Crystal, Symmetry, Case, Method, Remark, Result, expt.
GaAlP2 (gallium aluminum phosphide), P3m1, -, PBEsol on HSE06 bands with spin–orbit coupling, -, "one-third of the trace of the electron mobility tensor at room temperature 405.4 cm²/(V s); basal-plane electron mobility at room temperature 394.9 cm²/(V s); μ_e,∥c (300 K) 426.3 cm²/(V s); μ_p at room temperature (isotropic average) 167.1 cm²/(V s); hole mobility along the c axis at room temperature 116.7 cm²/(V s)", -
InB3N4, P-43m, (001) plane strained biaxially by +1.5%, PBEsol on HSE06 bands with spin–orbit coupling, doubtful, "one-third of the trace of the electron mobility tensor at room temperature 102.7 cm²/(V s); average electron mobility in the strained plane at room temperature 135.8 cm²/(V s); electron mobility μ_⊥ (perpendicular to the strained plane, T = 300 K) 36.51 cm²/(V s); μ_p at room temperature (isotropic average) 37.39 cm²/(V s); average hole drift mobility in the plane of strain at room temperature 29.44 cm²/(V s); hole mobility perpendicular to the strained plane at room temperature 53.28 cm²/(V s)", -
wurtzite InN, P6_3mc, (0001) plane strained biaxially by +3%, PBEsol on HSE06 bands with spin–orbit coupling, -, "one-third of the trace of the electron mobility tensor at room temperature 5277 cm²/(V s); average electron mobility in the strained plane at room temperature 5823 cm²/(V s); electron mobility μ_⊥ (perpendicular to the strained plane, T = 300 K) 4183 cm²/(V s); μ_p at room temperature (isotropic average) 83.63 cm²/(V s); average hole drift mobility in the plane of strain at room temperature 49.01 cm²/(V s); hole mobility perpendicular to the strained plane at room temperature 152.9 cm²/(V s)", "unstrained InN (P63mc): electron mobility 3300 cm²/(V s); unstrained InN (wurtzite, P63mc): hole mobility 30 cm²/(V s) (300 K)"
cubic CdTe, -, (001) plane strained biaxially by +1%, PBEsol on HSE06 bands with spin–orbit coupling, -, "one-third of the trace of the electron mobility tensor at room temperature 1292 cm²/(V s); average electron mobility in the strained plane at room temperature 1289 cm²/(V s); electron mobility μ_⊥ (perpendicular to the strained plane, T = 300 K) 1297 cm²/(V s); μ_p at room temperature (isotropic average) 109.2 cm²/(V s); average hole drift mobility in the plane of strain at room temperature 99.35 cm²/(V s); hole mobility perpendicular to the strained plane at room temperature 129.0 cm²/(V s)", "unstrained CdTe (F-43m): hole mobility 100 cm²/(V s) (295 K); unstrained CdTe (zincblende, F-43m): electron mobility 1000 cm²/(V s) (300 K)"